rhombohedral Ba4SrHf5O15 [R-3m, no. 166]
functional: r2SCAN
computed energy gap including spin-orbit interaction: 4.13 eV

La3CTe2 [C2/c]
functional: r2SCAN+rVV10
computed energy gap including spin-orbit interaction: 0.00 eV

rhombohedral Cs8Au4HBr3 [R-3m, no. 166]
functional: r2SCAN+rVV10
computed energy gap including spin-orbit interaction: 2.33 eV

tetragonal YbNi2Ge2 [I4/mmm, no. 139]
functional: r2SCAN
computed energy gap including spin-orbit interaction: 0.00 eV
observed: band gap = 0 eV (a metal, no gap)

Cu3ZrTe4 [P-43m]
functional: r2SCAN+rVV10
computed energy gap including spin-orbit interaction: 0.00 eV

orthorhombic AuBrF [Imma, no. 74]
functional: HSE06
computed energy gap including spin-orbit interaction: 0.00 eV

monoclinic Sn4TeSe2S [P2/m, no. 10]
functional: HSE06
computed energy gap including spin-orbit interaction: 0.00 eV

orthorhombic HfZrIr2 [Cmcm, no. 63]
functional: r2SCAN
computed energy gap including spin-orbit interaction: 0.00 eV

Ge0.104Sn0.896Se [Pnma, no. 62], chemically disordered alloy
functional: HSE06
computed energy gap including spin-orbit interaction: 1.05 eV
computed E_g^dir: 1.38 eV
computed bandgap bowing coefficient b: 0.15 eV

rhombohedral ScNi8Au3 [R3m, no. 160]
functional: r2SCAN
computed energy gap including spin-orbit interaction: 0.00 eV

tetragonal GaSnGe2 [I-42d, no. 122]
functional: r2SCAN
computed energy gap including spin-orbit interaction: 0.00 eV

monoclinic Rb4Pa3Si4O17 [C2/m, no. 12]
functional: r2SCAN
computed energy gap including spin-orbit interaction: 0.00 eV

Sn2Se2S [Cmc21]
functional: HSE06
computed energy gap including spin-orbit interaction: 0.00 eV

Sc4Rh2PtGa [R-3m]
functional: r2SCAN
computed energy gap including spin-orbit interaction: 0.00 eV

tetragonal La2Rh4AuAs3 [P-4m2, no. 115]
functional: r2SCAN
computed energy gap including spin-orbit interaction: 0.00 eV

cubic HfTi3C4 [Pm-3m, no. 221]
functional: r2SCAN
computed energy gap including spin-orbit interaction: 0.00 eV

NiPt14Sb [Cmmm]
functional: r2SCAN
computed energy gap including spin-orbit interaction: 0.00 eV

tetragonal Hf2MoSb [P4/mmm, no. 123]
functional: r2SCAN
computed energy gap including spin-orbit interaction: 0.00 eV

Ba2AuIn5 [Cmcm]
functional: r2SCAN
computed energy gap including spin-orbit interaction: 0.00 eV

orthorhombic TlAg6O8(NO3) [Fmm2, no. 42]
functional: r2SCAN
computed energy gap including spin-orbit interaction: 0.00 eV

HgS0.619Te0.381 [P3221], random alloy
functional: HSE06
computed energy gap including spin-orbit interaction: 1.54 eV
computed E_g^dir: 1.73 eV
computed bandgap bowing coefficient b: 0.89 eV

CaAgAuIn [F-43m]
functional: r2SCAN
computed energy gap including spin-orbit interaction: 0.00 eV

tetragonal Ca2Au3Ga4Bi [P-4m2, no. 115]
functional: r2SCAN
computed energy gap including spin-orbit interaction: 0.00 eV

Mg5PdPt6 [Immm]
functional: r2SCAN
computed energy gap including spin-orbit interaction: 0.00 eV

Ba2CuTaS6 [P-3m1]
functional: r2SCAN
computed energy gap including spin-orbit interaction: 0.00 eV

In2Sn2Bi [P-3m1]
functional: r2SCAN+rVV10
computed energy gap including spin-orbit interaction: 0.00 eV

monoclinic HgSbAs [C2/m, no. 12]
functional: r2SCAN+rVV10
computed energy gap including spin-orbit interaction: 0.00 eV

tetragonal Mg5Pd4Sn [P4/mmm, no. 123]
functional: r2SCAN
computed energy gap including spin-orbit interaction: 0.00 eV

Rh6Sn5B2 [P-62m]
functional: r2SCAN
computed energy gap including spin-orbit interaction: 0.00 eV

Mg0.631Zn0.369O [Fm-3m], random alloy
functional: HSE06
computed energy gap including spin-orbit interaction: 4.53 eV

hexagonal FePt3O8 [P63mc, no. 186]
functional: r2SCAN
computed energy gap including spin-orbit interaction: 0.00 eV

monoclinic Sr3Cu2Sn4 [C2/m, no. 12]
functional: r2SCAN
computed energy gap including spin-orbit interaction: 0.00 eV